[r2SCAN+U] Mn5W(PO4)6 (space group P1): shear modulus G = 38.0 GPa, modulus of elasticity = 101 GPa, Poisson coefficient = 0.33, density = 3.74 g/cm^3, B = 95.8 GPa, universal anisotropic index = 0.55
[r2SCAN+rVV10] Th2GaAs (space group I41/amd): shear modulus G = 46 GPa, modulus of elasticity = 118 GPa
[DFT-r2SCAN] Ca3Ta2O8 (space group I41/a): shear modulus G = 62.0 GPa, modulus of elasticity = 161 GPa, Poisson coefficient = 0.29, density = 5.93 g/cm^3, B = 130 GPa, universal anisotropic index = 0.08
[r2SCAN+rVV10] PtCrTe4 (space group P2/m): shear modulus G = 20.0 GPa, modulus of elasticity = 52.6 GPa, Poisson coefficient = 0.31, density = 8.17 g/cm^3, B = 42.8 GPa, universal anisotropic index = 1.7
[DFT-r2SCAN] YPdIn (space group P-62m): shear modulus G = 27.7 GPa, modulus of elasticity = 75.6 GPa, Poisson coefficient = 0.37, density = 7.89 g/cm^3, B = 93.5 GPa, universal anisotropic index = 1.6
[DFT-r2SCAN] ZnInCrS4 (space group Imma): shear modulus G = 39.9 GPa, modulus of elasticity = 104 GPa, Poisson coefficient = 0.30, density = 4.34 g/cm^3, B = 85.0 GPa, universal anisotropic index = 0.40
[DFT-r2SCAN] Cs2ZnTe2 (space group Ibam): shear modulus G = 6 GPa, modulus of elasticity = 16 GPa
[DFT-r2SCAN] La2Ni8P (space group Amm2): shear modulus G = 54.3 GPa, modulus of elasticity = 144 GPa, Poisson coefficient = 0.33, density = 8.13 g/cm^3, B = 141 GPa, universal anisotropic index = 0.38
[DFT-r2SCAN] ordered Ta2In0.5Al0.5C (space group P-6m2): shear modulus G = 119 GPa, modulus of elasticity = 297 GPa, Poisson coefficient = 0.25, density = 12.4 g/cm^3, B = 199 GPa, universal anisotropic index = 0.11
[DFT-r2SCAN] Ba10(PO4)6S (space group P-3): shear modulus G = 30 GPa, modulus of elasticity = 78 GPa
[DFT-r2SCAN] Y3AgAl3 (space group C2/m): shear modulus G = 40.5 GPa, modulus of elasticity = 102 GPa, Poisson coefficient = 0.26, density = 4.55 g/cm^3, B = 71.1 GPa, universal anisotropic index = 0.19
[r2SCAN+rVV10] C15H16O4S (space group P-1): shear modulus G = 4.6 GPa, modulus of elasticity = 12.3 GPa, Poisson coefficient = 0.32, density = 1.46 g/cm^3, B = 10.9 GPa, universal anisotropic index = 2.6
[DFT-r2SCAN] Mg2B2O5 (space group P21/c): shear modulus G = 67.3 GPa, modulus of elasticity = 172 GPa, Poisson coefficient = 0.28, density = 2.91 g/cm^3, B = 126 GPa, universal anisotropic index = 0.68; vs measured: density = 2.91 g/cm³ (suanite, calculated from X-ray cell); Mg2B2O5 (phase not stated): Young's modulus = 264.6 GPa (single crystal, whisker, along whisker axis)
[DFT-r2SCAN] ordered Sr0.2Ca0.8Ag (space group P4/mmm): shear modulus G = 15.7 GPa, modulus of elasticity = 41.4 GPa, Poisson coefficient = 0.32, density = 5.05 g/cm^3, B = 38.4 GPa, universal anisotropic index = 0.11
[DFT-r2SCAN] Bi3NF6 (space group Pbcm): shear modulus G = 31.7 GPa, modulus of elasticity = 81.9 GPa, Poisson coefficient = 0.29, density = 8.15 g/cm^3, B = 64.5 GPa, universal anisotropic index = 0.05
[r2SCAN+U] ordered Ba0.5Sr0.5CuO2 (space group P42/nnm): shear modulus G = 52 GPa, modulus of elasticity = 136 GPa
[DFT-r2SCAN] BaSi6 (space group Im-3m): shear modulus G = 14.8 GPa, modulus of elasticity = 41.8 GPa, Poisson coefficient = 0.41, density = 3.31 g/cm^3, B = 77.1 GPa, universal anisotropic index = 6.6
[r2SCAN+rVV10] Ba5P2OSe (space group Cmc21): shear modulus G = 15.9 GPa, modulus of elasticity = 40.4 GPa, Poisson coefficient = 0.27, density = 4.87 g/cm^3, B = 27.3 GPa, universal anisotropic index = 0.80
[DFT-r2SCAN] LaMgNi8B2 (space group P6/mmm): shear modulus G = 73.5 GPa, modulus of elasticity = 191 GPa, Poisson coefficient = 0.30, density = 7.50 g/cm^3, B = 161 GPa, universal anisotropic index = 0.17
[DFT-r2SCAN] TbMgGa3 (space group Cmcm): shear modulus G = 45 GPa, modulus of elasticity = 112 GPa
[DFT-r2SCAN] h-ScRuSi: shear modulus G = 108 GPa, modulus of elasticity = 267 GPa
[DFT-r2SCAN] TbRhGe2 (space group Immm): shear modulus G = 55.2 GPa, modulus of elasticity = 144 GPa, Poisson coefficient = 0.30, density = 8.97 g/cm^3, B = 123 GPa, universal anisotropic index = 0.45
[r2SCAN+U] MgCo2(PO4)2F2 (space group P-1): shear modulus G = 60.2 GPa, modulus of elasticity = 149 GPa, Poisson coefficient = 0.24, density = 3.58 g/cm^3, B = 91.8 GPa, universal anisotropic index = 0.69
[DFT-r2SCAN] Y3Ag2Ga (space group P-3m1): shear modulus G = 29.6 GPa, modulus of elasticity = 78.1 GPa, Poisson coefficient = 0.32, density = 6.48 g/cm^3, B = 71.8 GPa, universal anisotropic index = 0.45
[DFT-r2SCAN] BaAuGa (space group P-6m2): shear modulus G = 17.1 GPa, modulus of elasticity = 45.7 GPa, Poisson coefficient = 0.34, density = 7.90 g/cm^3, B = 45.8 GPa, universal anisotropic index = 0.16
[DFT-r2SCAN] vanadium monosulfide (VS) (space group Cmcm): shear modulus G = 66.2 GPa, modulus of elasticity = 162 GPa, Poisson coefficient = 0.22, density = 4.40 g/cm^3, B = 95.8 GPa, universal anisotropic index = 0.77; vs measured: VS (phase not stated): density = 4.89 g/cm³ (specific gravity)
[r2SCAN+rVV10] ordered CuGa0.5Al0.5Te2 (space group I-4): shear modulus G = 27.6 GPa, modulus of elasticity = 71.6 GPa, Poisson coefficient = 0.30, density = 5.65 g/cm^3, B = 58.2 GPa, universal anisotropic index = 0.70
[r2SCAN+rVV10] platinum(II) nitrate (Pt(NO3)2) (space group P21/c): shear modulus G = 15.6 GPa, modulus of elasticity = 40.7 GPa, Poisson coefficient = 0.31, density = 4.95 g/cm^3, B = 27.2 GPa, universal anisotropic index = 3.5
[DFT-r2SCAN] CaMg14Zr (space group P4/mmm): shear modulus G = 20.0 GPa, modulus of elasticity = 51.4 GPa, Poisson coefficient = 0.28, density = 2.10 g/cm^3, B = 39.4 GPa, universal anisotropic index = 6.1
[DFT-r2SCAN] CuAl (space group Cm): shear modulus G = 59.8 GPa, modulus of elasticity = 156 GPa, Poisson coefficient = 0.30, density = 5.73 g/cm^3, B = 129 GPa, universal anisotropic index = 0.29; vs measured: CuAl (body-centred orthorhombic): Young's modulus = 138 GPa; CuAl (body-centered orthorhombic): density = 5.13 g/cm³
[r2SCAN+rVV10] LaPdSb (space group P63/mmc): shear modulus G = 35.8 GPa, modulus of elasticity = 94.6 GPa, Poisson coefficient = 0.32, density = 8.07 g/cm^3, B = 84.2 GPa, universal anisotropic index = 0.30
[DFT-r2SCAN] open-framework silicon (Si24) (space group Cmcm): shear modulus G = 52.3 GPa, modulus of elasticity = 130 GPa, Poisson coefficient = 0.24, density = 2.15 g/cm^3, B = 83.7 GPa, universal anisotropic index = 0.37; vs measured: density = 2.163 g/cm³ (Si24), bulk modulus = 91 GPa (powder, synchrotron X-ray diffraction in a diamond anvil cell); Si (Fd-3m): shear modulus = 64.5 GPa, Young's modulus = 169 GPa (along cantilever length), Poisson's ratio = 0.28 (298 K)